Computed values

Calculations on langbeinite-type Rb2Mg2Cr3O12 with r²SCAN+rVV10 yield a crystallographic density Dx of 3.40 g cm⁻³, a formation energy with respect to competing phases of -20 meV atom⁻¹ and an energy of cohesion of 4.95 eV/atom.

With r2SCAN, we obtain for MgMnAl2O6 (R3) a crystallographic density Dx of 4.24 g cm⁻³, a formation energy with respect to competing phases of 26 meV atom⁻¹ and an energy of cohesion of 5.77 eV/atom.

With a Pourbaix diagram (r²SCAN, with tabulated energies of ions and oxides), we obtain for K2 Pd3 Se4 (Fmmm, orthorhombic) a peak proportion of atoms other than oxygen and hydrogen passing into solution or the gas phase in the −0.7 to 0.7 V window at pH 7 of 67 %, a Pilling–Bedworth ratio for the O-containing solids formed at the material's least stable point from −0.7 to 0.7 V at pH 7 of 0.0 and a max. ΔG_pbx (pH 7, −0.7 to 0.7 V) of 0.51 eV/atom.

Calculations on Ag1 Mg2 Sb1 Te1 (P3m1, trigonal) (temperature: 600) with PET-MAD, anharmonic (SCPH), on a structure that the potential relaxed and DFT didn't yield a lowest static mode wavenumber in the superlattice at 600 K from SCPH using a machine-learned force field of -7 cm^-1, a static-limit frequency of the lowest-lying mode that doubles the unit cell, from SCPH at 600 K with a machine-learned force field of -7 cm^-1, a lowest static optical phonon frequency at Γ (SCPH, ML potential, 600 K) of 34 cm^-1, a static frequency of the lowest-lying zone-centre optic mode, provided it is polar, at 600 K by SCPH with a machine-learning interatomic potential of 34 cm^-1, an anharmonicity measure σ^A at 600 K (SCPH, MLIP) of 0.49 and a mean atomic volume at 600 K by SCPH with a machine-learned force field (MLFF) of 27.40 Å3/atom.

With r2SCAN, we obtain for KWO2N (P4mm) a crystallographic density Dx of 6.09 g cm⁻³, a formation energy with respect to competing phases of 72 meV atom⁻¹ and an energy of cohesion of 5.59 eV/atom.

Calculations on Cd1 N1 V3 (Pm-3m, cubic) with PBEsol yield a lowest q = 0 optical phonon frequency ν_opt (minus sign if imaginary) of 147.4 cm^-1.

With Stillinger-Weber (force field), we obtain for ordered CdS0.5Te0.5 (P3m1, trigonal) (ε_biax = +4.5% in the (0001) plane) an E(ε) − E(0) of 34.30 meV atom⁻¹ and an average in-plane stress (σxx + σyy)/2 (tensile > 0) of 4.062 GPa.

With PBEsol, we obtain for hexagonal LaCl3 (P63/m) (-1.5% biaxial strain in the (0001) plane) (remark: without LO-TO splitting) a highest optical phonon frequency at Γ of 257 cm^-1. Measurements on unstrained LaCl3 (P63/m) find a highest zone-centre phonon of 217 cm⁻¹ (Raman scattering).

Calculations on 2H-zinc(II) sulfide (ε_biax = +0.8% in the (0001) plane) with PBE yield an E(ε) − E(0) of 1.075 meV atom⁻¹ and an average in-plane stress (σxx + σyy)/2 (tensile > 0) of 1.120 GPa.

With PET-OMAD-S (machine-learned potential), we obtain for the (11-20) facet of Al2 Ga1 P3 (P3m1, trigonal) (5.8 Å thick layer) an E_surf of 1.02 J/m2.

Calculations on Ba2ZnWO6 (barium zinc tungstate) (Fm-3m, cubic) with PET-OMAD-S+D3(BJ) (machine-learned potential) yield an average κL at 300 K of 4.568 W/mK and an average lattice thermal conductivity of the isotopically pure crystal at 300 K of 4.598 W/mK.

Calculations on ordered Sc0.5In0.5N (R3m, rhombohedral) with PET-MAD-S 1.6 (machine-learned potential) yield an elastic tensor component C44 of 39.07 GPa, a Poisson's ratio (Hill) of 0.340, a longitudinal wave speed cL in a polycrystal of 6.217 km/s, a vt (polycrystal) of 3.062 km/s and a Debye temperature (elastic) of 414.3 K.